| crystal | symmetry | case | method | remark | volume [Å³ per atom] | lab value |
|---|---|---|---|---|---|---|
| tetragonal Ge<sub>2</sub>NpRh<sub>2</sub> | #139 | - | DFT (PBEsol) | - | 17 | - |
| monoclinic PS<sub>2</sub>ScSe<sub>2</sub> | #5 | - | PET-OMat-S+D3(BJ) (machine-learned potential) | - | 23 | - |
| cubic CaO<sub>6</sub>PuRb<sub>2</sub> | #225 | - | DFT (r2SCAN) | - | 16 | - |
| cubic Ag<sub>7</sub>In | #225 | - | SevenNet-0 (machine-learned potential) | - | 19 | - |
| triclinic C<sub>6</sub>H<sub>11</sub>NO<sub>2</sub> | #2 | [010] axis strained uniaxially by +0.5% | rVV10 | doubtful: the cell isn't fully relaxed | 8 | unstrained C6H11NO2 (P-1): volume = 8.07 Å³/atom (293 K, diffraction) |
| cubic BiIrTi<sub>6</sub> | #200 | at a pressure of 3 GPa | r2SCAN+SOC | - | 17 | - |
| Ac3Be2CrO8 | P-3m1 | - | r2SCAN+U | - | 12 | - |
| AlN | F-43m | - | WC | - | 11 | AlN (P63mc): volume = 10.43 Å³/atom (diffraction) |
| tetragonal zinc tetracyanoplatinate (ZnPt(CN)<sub>4</sub>) | #132 | - | DFT (r2SCAN) | - | 19 | - |
| Ca2AgCu2 | C2/c | - | r2SCAN+rVV10 | - | 21 | - |
| trigonal Hf<sub>8</sub>N<sub>12</sub>Ra<sub>3</sub> | #164 | - | DFT (r2SCAN) | - | 15 | - |
| Nd3CuSnSe7 | P63 | - | r2SCAN+rVV10 | - | 25 | - |
| MoOF3 | Cm | - | r2SCAN+U+rVV10 | - | 12 | - |
| monoclinic AsIn<sub>3</sub>S<sub>3</sub> | #8 | - | DFT (r2SCAN) | - | 28 | - |
| mcbirneyite (copper(II) orthovanadate) | - | - | r2SCAN+U | - | 12 | volume = 11.98 Å³/atom (diffraction) |
| rhombohedral niobium disulfide (NbS<sub>2</sub>) | #166 | [1-100] axis strained uniaxially by +3% | r2SCAN+D3(BJ) | - | 20 | - |
| rhombohedral Ge<sub>3</sub>S<sub>2</sub>Se<sub>3</sub>Sn<sub>2</sub> | #160 | at a pressure of 0.5 GPa | DFT (r2SCAN) | - | 24 | - |
| orthorhombic AlGa<sub>6</sub>N<sub>3</sub>Sb<sub>4</sub> | #44 | - | DFT (PBEsol) | - | 20 | - |
| cubic GaMg<sub>6</sub>O<sub>8</sub> | #225 | - | DFT (r2SCAN) | - | 10 | - |
| monoclinic BiCs<sub>3</sub>Se<sub>6</sub>Y<sub>2</sub> | #12 | - | r2SCAN+rVV10 | - | 33 | - |
| TaNbMo6 | P4/mmm | - | hybrid DFT (HSE06) | - | 16 | - |
| Na2BaSrB2O6 | Cm | -2% biaxial strain in the (100) plane | hybrid DFT (HSE06) | - | 13 | - |
| cubic triiron silicide (Fe<sub>3</sub>Si) | #223 | - | revTPSS | - | 11 | Fe3Si (Fm-3m): volume = 11.24 Å³/atom (diffraction) |
| orthorhombic Ru<sub>6</sub>W | #71 | - | DFT (PBEsol) | - | 14 | - |
| monoclinic Hf<sub>2</sub>Ni<sub>6</sub>Pt | #12 | - | DFT (r2SCAN) | - | 13 | - |
| monoclinic ErRb<sub>3</sub>S<sub>6</sub>Sc<sub>2</sub> | #12 | - | r2SCAN+rVV10 | - | 25 | - |
| tetragonal Hf<sub>2</sub>MnPt<sub>9</sub> | #139 | - | DFT (PBEsol) | not the ground state | 15 | - |
| orthorhombic Ba<sub>2</sub>Ca<sub>2</sub>CdMg<sub>3</sub> | #35 | superlattice with 2/2 periodicity | PET-OMat-S (machine-learned potential) | - | 35 | - |
| orthorhombic BaCa<sub>3</sub>Ge<sub>2</sub> | #26 | - | DFT (r2SCAN) | - | 31 | - |
| tetragonal PdPt<sub>6</sub>Ti | #123 | - | r2SCAN+SOC | - | 15 | - |
| tetragonal Pd<sub>12</sub>Te<sub>3</sub>V | #123 | - | DFT (r2SCAN) | - | 16 | - |
| SbPS | P1 | - | PET-MAD-S 1.6+D3(BJ) (machine-learned potential) | - | 26 | - |